NbAs (I41md) by r²SCAN => spectrally averaged (400–700 nm) volume-normalised absorption of a small nanosphere in water 10.7 μm² per μm³
Sc-Tc-Ag compound Sc2TcAg2 (No. 139), pair: Ag Tc by PET-MAD scaled to r2SCAN, in a cluster expansion on structures that the potential relaxed and DFT didn't (remark: or higher) => DFT-scaled disordering temperature from a machine-learning potential's cluster expansion 4000 K, complete disordering temperature (MLIP-based cluster expansion, scaled to DFT) 4000 K
cesium silver antimony chloride double perovskite, ε_biax = +2.4% in the (111) plane by PBEsol (remark: without LO-TO splitting) => top zone-centre optical mode 261 cm-1; vs measured: unstrained Cs2AgSbCl6 (Fm-3m): highest zone-centre phonon = 288 cm⁻¹ (powder, Raman)
cadmium metastannate (No. 155) by r²SCAN => computed largest gap near E_F 1.126 eV, computed gap between the highest occupied and lowest unoccupied levels 1.126 eV; vs measured: CdSnO3 (perovskite): band gap = 3.0 eV
ordered Hf0.75Ti0.25O2 (No. 215) by PBEsol (remark: doubtful: two programs disagree under PBEsol) => static dielectric constant κ 30.5
t-hafnium oxide, +3% [001]/[100] shear strain by PBEsol => ε_∞ (isotropic average) 5.126; vs measured: unstrained HfO2 (phase not stated): electronic permittivity = 4 (refractive index squared)
SnWO5 (Pm) by HSE06@PBE => computed E_gap 2.12 eV
Hf2Li (I4/mmm) by PET-OMat-S (machine-learned potential) => ΔH_f 0.14 eV/atom
potassium copper niobium sulfide (K2CuNbS4) (No. 70) by the Bethe-Salpeter equation (on r2SCAN's bands) => E_b^BSE (lowest singlet exciton) 1.006 eV, splitting between the lowest singlet and the lowest bright exciton 371 meV, total oscillator strength per unit volume of the lowest-energy bright exciton 0.14 per nm³, oscillator strength of the first bright exciton along its strongest polarization direction 0.4 per nm³, exciton singlet–triplet splitting 176.4 meV
potassium vanadium bromide (KVBr6) (No. 82) by r²SCAN => ε_∞ 8.41
MnUO4 (Imma) by HSE06 => HSE06 band gap 1.96 eV
Ba-Zn compound BaZn (No. 221) by PBEsol => logarithmically averaged phonon energy ħω_log 8.1 meV, London penetration depth λ_L in the clean limit 48 nm, ξ_clean 654 nm, product λ⟨ω²⟩ of EPC constant and mean square phonon frequency 43 meV²
magnesium platinum tin antimonide (Mg2Pt2SnSb) (No. 160) by r²SCAN => photon-energy span of the optically clear window above the lowest-lying plasmon mode 0.00 eV, spectral bandwidth of optical hyperbolicity 0.00 eV, chroma C* 55, L* 82, a* value 5, b* 55
mercury aluminum chloride (HgAlCl4) (No. 2) by r2SCAN+D4 => computed E_gap 3.17 eV
Li-Ag-Pb compound Li2AgPb (No. 225) by isotropic Eliashberg theory in PBEsol => superconducting transition temperature from isotropic Eliashberg theory 1.9 K
MgCu2-type Al2La by PBE => electronic DOS in a window of about ±0.2 eV centered on the Fermi energy 0.620 states/eV per atom
CoH3Si (No. 63), P = 4 GPa by rVV10 => electronic DOS in a window of about ±0.2 eV centered on the Fermi energy 0.117 states/eV per atom
Zr3CdN (Pm-3m) by PBEsol with the coupling to phonons => electronic specific heat coefficient γ 11.19 mJ/(mol K²)
SmNiGe (I41md) by PBEsol => ΔH_f -0.77 eV/atom
praseodymium titanium antimonide (Pr3TiSb5) (No. 193) by r2SCAN+rVV10 => mean atomic volume 27.0 Å3/atom; vs measured: volume = 26.33 Å³/atom (295 K, diffraction)
MgTe:Na,Cl with 15% ZnTe ([Na] = 10^16.12 cm⁻³, [Cl] = 10^16 cm⁻³, growth temperature 720 °C, anion share 1) by VASP (PBEsol) => log10 of the hole concentration in cm⁻³ 16.17, log₁₀ solid solubility (cm⁻³) 19.02, dopant supersaturation -0.136 eV
Co-Cu compound CoCu (No. 187), (11-20) facet, 4.9 Å thin film by WC => net magnetic moment μ 0.83 μ_B/atom
neodymium titanium oxide (Nd2Ti4O11) (No. 15) by HSE06 (remark: 4f levels left out) => computed E_g (direct) 4.92 eV
rutile-type iridium oxide by r²SCAN => computed E_gap 0.00 eV; vs measured: band gap = 0 eV (rutile, metallic, no gap)
Br4GaI2Mo (No. 51) by r2SCAN+U+rVV10 => maximum local moment m_max 2.25 μ_B, magnetisation μ_0M 0.00 T, energy of the lowest non-ferromagnetic order relative to the ferromagnetic state -173 meV per magnetic atom
tantalum vanadium phosphide (Ta5VP2) (No. 5) by r²SCAN => ΔH_f -0.61 eV/atom
NaCl-type strontium selenide by GW (G0W0@LDA) => computed E_gap 3.27 eV; vs measured: band gap = 3.81 eV (NaCl structure, 2 K, indirect, X-Gamma)
Br2GdO4Re (No. 119), transition: Néel by the spins' linear response (PBE+U, then classical Monte Carlo) => T_N (linear response) 1 K
thorium iridium carbide (ThIrC6) (No. 191) by r2SCAN+rVV10 => net magnetic moment μ 0.00 μ_B/atom
europium magnesium aluminum oxide (EuMgAlO4) (No. 160) by r²SCAN => mass per unit volume 5.19 g/cc, energy relative to competing phases 132 meV atom⁻¹, cohesive energy 5.76 eV/atom
MoSSe (No. 164), nanosheet, 1-layer by PBE+D3(BJ) => cleavage energy 0.50 J/m2
rubidium cadmium indium phosphide (RbCdIn2P3) (No. 194) by HSE06 => computed E_gap 0.59 eV